Calculated properties

Calculations on FrLi(NH2)2 in #180 with DFT-r2SCAN yield a volume per atom of 13 Å³/atom.
Calculations on HfCrCo in #38 with DFT-r2SCAN yield a volume per atom of 15 Å³/atom.
Calculations on Lu15ZrO24 in #5 with DFT-r2SCAN yield a volume per atom of 14 Å³/atom.
With DFT-r2SCAN, we obtain for Ca3Au4Ge2 in #12 a volume per atom of 22 Å³/atom.
Calculations on AgCuCdSnS4 in #82 with DFT-HSE06 yield a volume per atom of 23 Å³/atom.
Calculations on ZrFe3Si2 in #12 with DFT-r2SCAN yield a volume per atom of 14 Å³/atom.
Calculations on SrCrO4 in #141 with DFT-r2SCAN yield a volume per atom of 15 Å³/atom. In the lab, SrCrO4 (P21/c) shows a volume of 14.26 Å³/atom (diffraction).
With r²SCAN+rVV10, we obtain for K2Sn3Br8 in #12 a volume per atom of 37 Å³/atom.
Calculations on TaV3Mo8 in #65 with DFT-r2SCAN yield a volume per atom of 15 Å³/atom.
With DFT-r2SCAN, we obtain for Pd8In2As in #123 a volume per atom of 16 Å³/atom.
Calculations on Zn4Si in #121 with r²SCAN+D3(BJ) yield a volume per atom of 16 Å³/atom.
With DFT-r2SCAN, we obtain for WSi3C4 in #160 a volume per atom of 11 Å³/atom.
With DFT-r2SCAN, we obtain for AgMgInSe3 in #21 a volume per atom of 27 Å³/atom.
With r²SCAN+rVV10, we obtain for RbTl2HgBr5 in #140 a volume per atom of 32 Å³/atom.
Calculations on SrSnO2 in #29 with DFT-r2SCAN yield a volume per atom of 19 Å³/atom.
Calculations on ordered CdS0.75Te0.25 in #8 (-0.5% strain applied along the [100] axis) with DFT-r2SCAN yield a volume per atom of 28 Å³/atom.
Calculations on CaSn3Se4 in #221 with DFT-r2SCAN yield a volume per atom of 27 Å³/atom.
Calculations on AgCNS in #58 (+1.5% equibiaxial strain in (001)) with MACE-MPA-0 (machine-learned potential) yield a volume per atom of 22 Å³/atom. Experiment gives unstrained AgCNS (Pnnm) a volume of 20.16 Å³/atom (diffraction).
Calculations on Ba2AuAl4Si3 in P-4m2 with DFT-r2SCAN yield a volume per atom of 22 Å³/atom.
With r²SCAN+rVV10, we obtain for Cs3K2AgBi2 in #166 a volume per atom of 42 Å³/atom.
With DFT-r2SCAN, we obtain for SrAl8 in I4/mmm a volume per atom of 19 Å³/atom.
Calculations on Y2Pt6Ga in C2/m with DFT-r2SCAN yield a volume per atom of 18 Å³/atom.
Calculations on ordered MgGe0.5Si0.5N2 in #82 with MACE-MPA-0+D3(BJ) (machine-learned potential) yield a volume per atom of 11 Å³/atom.
With r²SCAN+D3(BJ), we obtain for KMg4Sb3 in R-3m a volume per atom of 30 Å³/atom.
Calculations on Ba3LaO4 in C2/m (-1.5% biaxial strain in the (001) plane) with DFT-PBEsol yield a volume per atom of 19 Å³/atom.
With PET-OMat-S (machine-learned potential), we obtain for Ag2HfSO6 in #225 (under 5 GPa pressure) a volume per atom of 11 Å³/atom.
With DFT-r2SCAN, we obtain for hexagonal perovskite CsVCl3 (remark: not the ground state) a volume per atom of 28 Å³/atom. As measured, it has a volume of 26.79 Å³/atom (diffraction).
Calculations on HfZr2S4Se2 in #8 with rVV10 yield a volume per atom of 24 Å³/atom.
Calculations on NaBaTiBiO6 in #216 with DFT-r2SCAN yield a volume per atom of 13 Å³/atom.
With rVV10, we obtain for C8H20Cl4Se2Sn in #14 (under 2 GPa pressure) a volume per atom of 11 Å³/atom. In the lab, C8H20Cl4Se2Sn (P21/c) at ambient pressure shows a volume of 11.92 Å³/atom (120 K, diffraction).
With DFT-r2SCAN, we obtain for FeCoPt in P63/mmc a volume per atom of 13 Å³/atom.
Calculations on BaV8O16 in #2 with r²SCAN+U yield a volume per atom of 12 Å³/atom.